First-principles data

Q: What does r2SCAN give for tetragonal Li2MgIn4 [P4/mmm]?
A: The net magnetic moment μ is 0.00 μB/atom.

Q: What does r²SCAN+rVV10 give for MgZnTe2 [Pmn21]?
A: The formation energy from the elements is -0.77 eV per atom.

Task: estimate the r2SCAN result for Co2TaGa [Fm-3m].
Answer: mean atomic volume 12.9 Å^3/atom
Measurements on it find a volume of 12.99 Å³/atom (diffraction).

Q: What does PBE give for tetragonal dysprosium oxytelluride [I4/mmm] (remark: doubtful: the run may have ended in a false, metastable or unconverged electronic or spin state)?
A: The maximum atom-resolved spin moment is 4.737 μB.

Q: What does PBEsol give for cubic copper [Fm-3m]?
A: The ν (Hill average) is 0.340, the aggregate compressional wave velocity V_P is 5.118 km s⁻¹, the polycrystalline transverse sound velocity is 2.520 km s⁻¹ and the Debye temperature (elastic) is 374.8 K.
Experiment gives Cu (Fm-3m) a Poisson's ratio of 0.343 (A1 (fcc)), a longitudinal speed of sound of 4.76 km/s (293 K, ultrasonic), a transverse speed of sound of 2325 m/s (fcc) and a Debye temperature of 345 K (approximate).

Q: What does r2SCAN give for Al2SiO4F2 [Cm]?
A: The mass per unit volume is 3.50 g/cm^3, the energy relative to competing phases is 50 meV/atom and the cohesive energy is 6.15 eV per atom.
In experiments on Al2SiO4F2 (topaz, orthorhombic, Pnma), the density is 3.563 g/cm³ (299 K).

Task: estimate the r²SCAN+rVV10 result for LiBeF3 [Fmmm].
Answer: formation energy from the elements -3.32 eV per atom
As measured, LiBeF3 (phase not stated) has a formation enthalpy of -394.5 kcal/mol (298 K).

Q: What does PBEsol give for tetragonal GaAl2P2As [I-4m2]?
A: The lowest optical phonon frequency at Γ (imaginary shown as negative) is 90.62 cm-1, the lattice thermal conductivity (κ_xx + κ_yy + κ_zz)/3 at room temperature is 37.40 W/mK, the basal-plane (⊥ c) lattice thermal conductivity at room temperature is 42.08 W/mK and the Tr(κ_L)/3 at room temperature with zero isotopic mass variance is 38.14 W/mK.

Task: estimate the r²SCAN+U result for monoclinic SrMnOF4 [P21/m].
Answer: calculated energy band gap 2.16 eV

Task: estimate the PBEsol result for trigonal SrAlSiH [P3m1] ((0001) biaxial strain, ε = -0.75%).
Answer: C33 62.28 GPa, C44 45.69 GPa, E_strain 1.238 meV/atom, average in-plane stress (tensile positive) -1.337 GPa, ν (Hill average) 0.194 and aggregate compressional wave velocity V_P 5.968 km s⁻¹

Task: estimate the PBE result for D022 vanadium trialuminide.
Answer: mean atomic volume 14.7 Å^3/atom

Task: estimate the PBEsol result for tetragonal Hf3ZrN4 [P4/mmm].
Answer: C33 624.6 GPa, C44 129.0 GPa, ν (Hill average) 0.252, aggregate compressional wave velocity V_P 6.432 km s⁻¹, polycrystalline transverse sound velocity 3.705 km s⁻¹ and Debye temperature (elastic) 543.0 K

Task: estimate the r2SCAN result for orthorhombic Nb2N3 [Pnma].
Answer: net magnetic moment μ 0.00 μB/atom

Q: What does HSE06 give for rhombohedral LiAcTeF2 [R-3m]?
A: The calculated minimum direct band gap is 3.55 eV, the mass per unit volume is 6.53 g/cm^3 and the energy relative to competing phases is 32 meV/atom.

Q: What does r2SCAN give for triclinic zinc phosphorus trisulfide [P-1]?
A: The mass per unit volume is 2.89 g/cm^3, the energy relative to competing phases is 26 meV/atom and the cohesive energy is 3.25 eV per atom.
Measurements on Zn2P2S6 (monoclinic, C2/m) find a density of 3.207 g/cm³ (calculated from lattice parameters, X-ray).

Q: What does r²SCAN+rVV10 give for Li2PaSe3 [Immm]?
A: The maximum atomic magnetic moment μ_max is 0.98 μB and the μ_0M is 0.00 T.

Q: What does r2SCAN give for tetragonal HfTaH4 [I41/amd]?
A: The mean atomic volume is 8.1 Å^3/atom.

Q: What does PBEsol give for strontiofluorite (strontium fluoride) ((110) biaxial strain, ε = -0.75%)?
A: The mass per unit volume is 4.386 g/cm^3, the ⟨d_NN⟩ is 2.483 Å, the shortest Sr–neighbor distance in the first coordination shell is 2.483 Å, the maximum distance from Sr to its first-shell neighbors is 2.498 Å and the strain perpendicular to the (110) plane is 0.657 %.
In experiments on unstrained SrF2 (cubic, Fm-3m), the density is 4.277 g/cm³ (single crystal, 300 K).

Q: What does PET-OMat-S (machine-learned potential) give for tetragonal Ta2CuAl [P4/mmm]?
A: The lowest optical phonon frequency at Γ (imaginary shown as negative) is 90.25 cm-1.

Q: What does r2SCAN give for hexagonal MoNiP [P-62m]?
A: The mass per unit volume is 8.47 g/cm^3, the energy relative to competing phases is -43 meV/atom, the cohesive energy is 5.14 eV per atom and the total DOS at the Fermi energy is 0.79 per eV per atom.
Experimentally, it has a density of 8.26 g/cm³ (ordered Fe2P (C22) type, measured density).

Task: estimate the BLYP result for a (100) film of MoPt (about 11 Å thick ({0001} on the underlying hexagonal axes), with Co for the outermost Mo).
Answer: WF 4.28 eV

Task: estimate the PBE result for the (211) surface of Pa3As [Pm-3m].
Answer: surface energy γ 1.56 J/m2

Task: estimate the PBEsol result for LiBGeO4 [I-4] (at 1.5 GPa).
Answer: lowest optical phonon frequency at Γ (imaginary shown as negative) 232.9 cm-1, lattice thermal conductivity (κ_xx + κ_yy + κ_zz)/3 at room temperature 21.18 W/mK, basal-plane (⊥ c) lattice thermal conductivity at room temperature 21.31 W/mK, lattice contribution to the c-axis thermal conductivity at room temperature 20.94 W/mK and Tr(κ_L)/3 at room temperature with zero isotopic mass variance 22.03 W/mK

Task: estimate the rVV10 result for LiCdPS4 [I-4].
Answer: calculated minimum vertical band gap 3.026 eV

Task: estimate the r²SCAN+rVV10 result for monoclinic Hg3Te2I2 [C2].
Answer: mean atomic volume 35.5 Å^3/atom
Experimentally, Hg3Te2I2 (C2/c) has a volume of 34.77 Å³/atom (diffraction).

Task: estimate the r²SCAN+U result for Rb2MgMnF6 [P4/mmm].
Answer: incompressibility 73 GPa

Task: estimate the PBEsol result for MgCaO2 [R-3m].
Answer: incompressibility 132 GPa

Task: estimate the GW (G₀W₀@PBEsol) result for trigonal In3GaSe3S [P3m1] ((0001) biaxial strain, ε = -1.6%).
Answer: calculated energy band gap 1.36 eV

Task: estimate the HSE06@PBE result for polar orthorhombic zirconium dioxide.
Answer: calculated largest energy gap near the Fermi level 5.861 eV and calculated gap between the highest occupied and lowest unoccupied levels 5.861 eV
Experiment gives ZrO2 (phase not stated) a band gap of 5.8 eV.

Task: estimate the PBE result for C-site P (site 2 of 5) in monoclinic Ta2Si3C5 [Cm] (1/15 substitution).
Answer: ΔE_sub -0.56 eV

Q: What does PBE give for cubic CaIr2 [Fd-3m] (in the unit cell of SrIr2)?
A: The calculated energy band gap is 0.00 eV.
In the lab, unstrained CaIr2 (Fd-3m) shows a band gap of 0 eV (a metal, no gap).

Task: estimate the PBEsol+D3(BJ) result for rock-salt lanthanum monosulfide [Fm-3m].
Answer: DOS within ~0.2 eV of E_F 0.516 states/eV per atom, mean magnitude of the group velocity on the Fermi surface 7.585 10⁵ m/s, Hill-averaged shear modulus G_H 46.57 GPa, Young's modulus E in the Hill approximation 120.7 GPa, C11 250.4 GPa and C12 22.65 GPa